Compound, Symmetry, System, experimental value, Functional, Remark, Result
Cr2TiSe4, "C2/m, #12", -, -, DFT-r2SCAN, -, Cr 3d PDOS at E_F (states/eV/Cr atom) 0.094; Ti 3d PDOS at E_F (states/eV/Ti atom) 0.40; Se 4p PDOS at E_F (states/eV/Se atom) 0.036
Au(111) [Fm-3m] on a Bi2O2Te(103) [I4/mmm] substrate, -, -, -, r2SCAN+rVV10 with HSE06 band edges, this method failed a lab check: a barrier's change between two metals on one substrate, E_F − E_v at the interface 0.476 eV
Au3NbSe4, "P-43m, #215", -, -, r2SCAN+rVV10, -, bulk modulus K 36 GPa
AuGaSSe, "I212121, #24", -, -, DFT-r2SCAN, without LO-TO splitting, maximum zone-center phonon frequency (no LO-TO splitting) 340 cm^-1
ordered InAs0.8P0.2, "P21, #4", -, -, r2SCAN+rVV10, -, V/N 27.6 Å^3/atom
MnP-type PdSi, Pnma, -, linear thermal expansion coefficient = 16 10⁻⁶/K, DFT-r2SCAN, -, mean CLTE (100 K) 5.7 10⁻⁶/K; mean CLTE (200 K) 8.9 10⁻⁶/K; mean CLTE (300 K) 10.0 10⁻⁶/K; mean CLTE (400 K) 10.4 10⁻⁶/K; mean CLTE (500 K) 10.6 10⁻⁶/K; mean CLTE (700 K) 10.8 10⁻⁶/K
Y2IrAuAl4, Amm2, -, -, DFT-r2SCAN, -, Im ε_inter at ħω = 0.5 eV 37; Im ε_inter at ħω = 0.75 eV 26; Im ε_inter at ħω = 1 eV 20; Im ε_inter at ħω = 1.25 eV 19; Im ε_inter at ħω = 1.5 eV 23; Im ε_inter at ħω = 2 eV 24
CsLiNpBr5, "P-1, #2", -, -, r2SCAN+rVV10, -, convex hull distance ΔE_hull 43 meV per atom; crystal binding energy relative to isolated atoms 3.74 eV/atom; mass density 4.71 g/cm³; ΔH_f (incl. SOC) -1.870 eV/atom
La3Pt8In, "R3m, #160", -, -, DFT-r2SCAN, -, average Bader charge of La 1.59 e; average Bader charge of Pt -0.66 e; average Bader charge of In 0.56 e
FeTi2O2(PO4)2, P21/c, -, -, r2SCAN+U, -, elastic constant C46 20.2 GPa
CrCu7, "Fm-3m, #225", -, -, DFT-r2SCAN, -, 3d-projected electron count per Cr site in the occupied bands 5.1; normalized first moment of the occupied Cr 3d projected density of states about E_F -2.02 eV; 3d-projected electron count per Cu site in the occupied bands 9.8; normalized first moment of the occupied Cu 3d projected density of states about E_F -3.06 eV
ordered Al0.5Ga0.5N, "P-4m2, #115", 3/3 superlattice, "Al0.5Ga0.5N (alloy, P63mc): electronic permittivity = 4.4 (film, in the basal plane, infrared ellipsometry)", DFT-PBEsol, -, "mean high-frequency relative permittivity 5.206; n_avg (long-wavelength limit, mean over directions) 2.282; optical anisotropy Δn (n_e − n_o) -0.006"
VP4 (vanadium tetraphosphide), "C2/c, #15", -, -, DFT-r2SCAN, -, magnetization M 0.00 μB/atom
ordered Hg0.5Cd0.5Te0.5S0.5(0001) surface, "R3m, #160", "Te termination above Hg and, on the other side, Cd termination above S", -, r2SCAN+rVV10, -, "average surface formation energy 0.62 J/m^2; average of the principal surface stresses (mean of both faces, tension positive) 0.2 N/m"
Tl3YPu2Te6, "C2/m, #12", -, -, DFT-HSE06, -, computed band-gap energy 1.27 eV
USeTe, "Pnma, #62", "neutral missing U atom, 24-atom cell, chemical potentials of the pure elements", -, MACE-MPA-0 (machine-learned potential), -, formation energy 2.70 eV
Cu3Si (tricopper silicide), "Imm2, #44", -, -, DFT-r2SCAN, -, Cu–Si nearest-neighbor distance 2.49 Å; d_NN(Cu–Cu) 2.50 Å
Rb2K2OBr2(100) surface, "I4/mmm, #139", d_slab = 10.3 Å, -, DFT-HSE06, -, mean nearest-neighbour distance 2.856 Å; film thickness t from the outermost nuclear positions 7.848 Å; minimum nearest-neighbour distance 2.518 Å
Ca3BiN, "P63/mmc, #194", -, -, r2SCAN shifted to the HSE06 gap+SOC, -, n_⊥c (λ = 589 nm) 3.61; refractive index n_c at 589 nm 3.35
LiCaGaN2, "P21/c, #14", free carriers (electrons), -, r2SCAN+SOC, -, thermopower at 300 K for a doping level of 1e+18 cm⁻³ -337 μV K⁻¹; thermopower at 300 K for a doping level of 1e+19 cm⁻³ -155 μV K⁻¹; thermopower at 300 K for a doping level of 1e+20 cm⁻³ -61 μV K⁻¹; thermopower at 300 K for a doping level of 1e+21 cm⁻³ -51 μV K⁻¹
Rb3Cu2PuCl9, C2/m, -, -, DFT-HSE06, -, computed spin-resolved band gap (one channel) 4.83 eV
Li4SrAs2, "R-3m, #166", -, -, DFT-PBEsol, -, mass density 3.353 g/cm³; mean nearest-neighbour distance 2.660 Å; cell parameter a 4.374 Å; length of lattice vector c 23.78 Å; mean distance d_avg of the 7 nearest atoms from the As site 2.662 Å
Zr5In2Si2, "Cmce, #64", -, -, DFT-r2SCAN, -, Im ε_inter at ħω = 3 eV 15; Im ε_inter at ħω = 5 eV 9.7
CuAuSe2S2, P21/m, at 600 K, -, DFT-r2SCAN, -, "median phonon group velocity (heat-carrying modes, κ_max direction) 1.6 km s⁻¹; median relaxation time τ of the heat carriers in the direction of maximum thermal conductivity 17 ps"
melt-quenched amorphous Hf0.51Al0.49O1.75, -, -, -, r2SCAN+rVV10, a learned potential made the glass; this method failed its lab check; its conductivities tend to be low, Allen–Feldman κ at 100 K 0.380 W m-1 K-1; Allen–Feldman κ at 150 K 0.567 W m-1 K-1; Allen–Feldman κ at 200 K 0.718 W m-1 K-1; Allen–Feldman κ at 250 K 0.833 W m-1 K-1; Allen–Feldman κ at 400 K 1.03 W m-1 K-1; Allen–Feldman κ at 500 K 1.09 W m-1 K-1
ZrNi4Sn(110) surface, "F-43m, #216", 2 Ni termination above ZrNi2Sn, -, DFT-r2SCAN, -, work function Φ 4.35 eV
Mn5Sn, Cmmm, -, -, DFT-r2SCAN, -, "bare plasma frequency ω_pl 3.49 eV; rms Fermi velocity ⟨v_F²⟩^(1/2) 4.02 ×10⁵ m/s; figure of merit ρ_0λ 17.2 ×10⁻¹⁶ Ω m²; ω_p,min 2.62 eV; maximum plasma energy ħω_p 3.85 eV; electrical resistivity times electron mean free path (ρ·λ) for transport along the best axis 14.6 ×10⁻¹⁶ Ω m²"
Rb (rubidium), "I41/amd, #141", -, -, DFT-r2SCAN, -, d_NN(Rb–Rb) 4.73 Å
GaS (gallium(II) sulfide), "R-3m, #166", under uniaxial strain of -0.5% in the [0001] direction, "unstrained GaS (P63/mmc): thermal conductivity = 10 W/(m K) (single crystal, in the basal plane, 295 K, steady-state heat flow)", rev-vdW-DF2, -, "lowest Γ-point phonon frequency excluding acoustic modes (imaginary reported as negative) 73.38 cm^-1; κ_l,avg (300 K) 18.96 W m-1 K-1; κ_ph(300 K) perpendicular to the c axis 27.02 W m-1 K-1; c-axis phonon thermal conductivity κ_ph at T = 300 K 2.837 W m-1 K-1; direction-averaged lattice contribution to the thermal conductivity at 300 K with every element isotopically pure 19.88 W m-1 K-1"
TiTa2W3, P4/mmm, -, -, EAM (force field), without LO-TO splitting, maximum zone-center phonon frequency (no LO-TO splitting) 249 cm^-1
C13H14ClN5, "P-1, #2", -, -, DFT-HSE06, -, computed minimum direct band gap 3.27 eV; computed band gap including spin-orbit coupling 3.27 eV
Cs2LiInCl6, "P-3m1, #164", under uniaxial strain of +0.75% in the [1-100] direction, "unstrained Cs2LiInCl6 (R-3m): highest zone-centre phonon = 321 cm⁻¹ (powder, Raman)", PET-OMat-S (machine-learned potential), without LO-TO splitting, maximum zone-center phonon frequency (no LO-TO splitting) 309 cm^-1